First-principles data

LiAlTe2 (I-42d) by G0W0 with the Wannier-Mott model (from r²SCAN) (remark: with the binding by the Wannier-Mott model) → calculated optical gap by G0W0 and the Bethe-Salpeter equation 3.70 eV
chalcopyrite CuAlSe2 (I-42d), -1% biaxial strain in the (100) plane by PBEsol → lowest optical phonon at the zone centre (negative if imaginary) 59.08 cm⁻¹
Ag2CuMnO4 (P2/m) by r²SCAN+U → gap slope with pressure -7.4 meV/GPa, calculated gap slope with log volume 0.93 eV, calculated least direct gap slope with log volume -0.22 eV, log moment slope with log volume 0.55, hydrostatic bulk modulus 125 GPa
CaRe2O8 (P-3m1) by r²SCAN+rVV10 → formation energy -2.16 eV per atom
PaPuVO6 (P-31c) by r²SCAN shifted to the HSE06 gap → refractive index at long wavelengths 2.71, electronic permittivity 7.35, refractive index at 589 nm 2.91, birefringence at long wavelengths 0.057, birefringence at 589 nm 0.888, onset of direct absorption at 1 per μm 1.43 eV
TiZrWN3 (P-6) by r²SCAN+SOC → volume 10.6 Å³ per atom
AlPO4 (I-4) by r2SCAN → powder d 0.35 pm/V, largest d with pump and harmonic polarised alike 0.48 pm/V, Miller ratio 0.270 pm/V
TaNb3V (Cm) by r2SCAN → volume 17.1 Å³ per atom
Ca5MnP4 (Cm) by r2SCAN → largest spin moment within a sphere 4.02 μB
Sr6BiSe4 (Cmcm) by r²SCAN+rVV10 → net magnetic moment 0.09 μB per atom
TaGa2 (I41/amd) by r2SCAN → colour CIELAB (L*) 79, colour CIELAB (a*) -1, colour CIELAB (b*) 7, colour CIELAB (C*) 7
Cs2LiIrH6 (P-3m1) by r²SCAN shifted to the HSE06 gap → refractive index at 589 nm (across c) 1.83, refractive index at 589 nm (along c) 1.84
Fe3NiIr4 (I4/mmm) by r2SCAN → mean Bader charge (Fe) 0.79 e, mean Bader charge (Ni) 0.28 e, mean Bader charge (Ir) -0.67 e
MoAl5 (P6_322) by BLYP → volume 16.0 Å³ per atom [experimental value: volume 15.43 Å³/atom (diffraction)]
Tl4VBr7 (C2/m) by r²SCAN+U+rVV10 shifted to the HSE06 gap → refractive index at 589 nm (along b) 2.24, refractive index at 589 nm (at 32° from a) 2.26, refractive index at 589 nm (at 47° from c) 2.39
Zr5H4S2 (I4/mmm) by r2SCAN → density 5.70 g/cm³, energy above competing phases 58 meV/atom, cohesive energy 4.94 eV/atom, states at Fermi level 0.39 per eV per atom
Y4RhS3 (Cmmm) by r2SCAN → nearest neighbours (Y–Rh) 2.74 Å, nearest neighbours (Y–S) 2.80 Å
interstitial Cl at the Al(001)/Ge(001) interface, 1.55×10¹⁴ per cm² by r2SCAN (remark: another sort of site lies lower; a lone dopant may differ; an idealized interface; this method failed its lab check) → energy relative to the main interface site (as an interstitial, in the interior of Ge) 2.17 eV, energy relative to the main interface site (as an interstitial, in the interface) 0.00 eV, energy relative to the main interface site (in place of Al, in the first atomic layer of Al) 0.12 eV, energy relative to the main interface site (as an interstitial, in the interior of Al) 2.99 eV, energy relative to the main interface site (in place of Al, in the interior of Al) 1.54 eV
LiTl2RhBr6 (P-3m1) by r²SCAN + spin-orbit coupling → valence spin splitting 0.00 meV, valence spin splitting coefficient α 0.00 eV Å, conduction spin splitting 0.00 meV, conduction spin splitting coefficient α 0.00 eV Å
ScZr2NbO (P4/mmm) by r2SCAN → bulk modulus 137 GPa
Ba5Pt2Au5 (C2/m) by r2SCAN → nearest neighbours (Pt–Au) 2.76 Å, nearest neighbours (Au–Au) 2.88 Å, nearest neighbours (Ba–Au) 3.23 Å, nearest neighbours (Ba–Pt) 3.30 Å
La impurity at the Co site of the CoSi2(110)/Si(110) heterointerface, 1.59×10¹⁴ per cm² by HSE06 (remark: another sort of site lies lower; a lone dopant may differ; an idealized interface; the same calculation in r2SCAN failed its lab check) → electron barrier 0.37 eV, hole barrier 0.78 eV
α-quartz SiO2, (0001)-oriented surface, 9.1 Å film by r²SCAN+rVV10 (remark: doubtful: it includes the strain energy of another functional's geometry) → surface energy 2.69 J/m² [experimental value: SiO2 (quartz, P3121): mean surface energy 0.78 J/m² (powder)]
Mn3Co2RuAs3 (Amm2) by r2SCAN → mean Bader basin volume (Mn) 10.9 Å³, mean Bader basin volume (Co) 11.8 Å³, mean Bader basin volume (Ru) 16.3 Å³, mean Bader basin volume (As) 16.9 Å³
Y2IrZn (Fm-3m) by r2SCAN → reflectance (450 nm) 38 %, reflectance (550 nm) 31 %, reflectance (633 nm) 32 %, reflectance (650 nm) 37 %
SbPoCl (P6_3mc), at 300 K by r²SCAN+rVV10 → median speed (heat carriers along the worst direction) 0.89 km/s, median lifetime (heat carriers along the worst direction) 11 ps
Ir2ZnSi (P4/mmm) by r2SCAN → formation energy -0.49 eV per atom
α-CuInSe2 by SG4 → volume 24.1 Å³ per atom [experimental value: volume 24.30 Å³/atom (293 K, diffraction)]
zinc-blende AlP (F-43m) by PBE → lattice constant a 5.508 Å [experimental value: a = 5.467 Å (300 K)]
SrCaMnF6 (P312) by r²SCAN+U shifted to the HSE06 gap → refractive index at 589 nm (across c) 1.46, refractive index at 589 nm (along c) 1.44
C11H18N6 (P-1) by r²SCAN+rVV10 → formation energy -0.06 eV per atom
CuAu-ordered GaAlAs2 (P-4m2), -1.5% biaxial strain in the (100) plane by DD-r²SCANH → calculated smallest direct gap 1.892 eV